DFT results

According to r2SCAN+rVV10, monoclinic SrBSe₃ (P2₁/c, monoclinic) has a theoretical bandgap of 1.44 eV. According to hybrid DFT (HSE06), orthorhombic SnSr₂O₄ (Cmce, orthorhombic) (at 5 GPa) has a theoretical bandgap of 5.03 eV. When SnSr2O4 (Cmce) at ambient pressure is measured, the optical gap is 4.6 eV (roughly, at an unstated temperature, by optical absorption).